PbCd2NpO6 in R3
functional: r2SCAN+U
calculated least direct gap: 2.14 eV
calculated band gap with spin-orbit coupling: 1.83 eV

indium(III) hydroxide in R-3
functional: HSE06
calculated least direct gap: 4.76 eV
calculated band gap with spin-orbit coupling: 4.63 eV
experimental value: In(OH)3 (Im-3): band gap = 5.15 eV; In(OH)3 (cubic, Im-3): band gap = 4.99 eV (powder, UV-vis diffuse reflectance)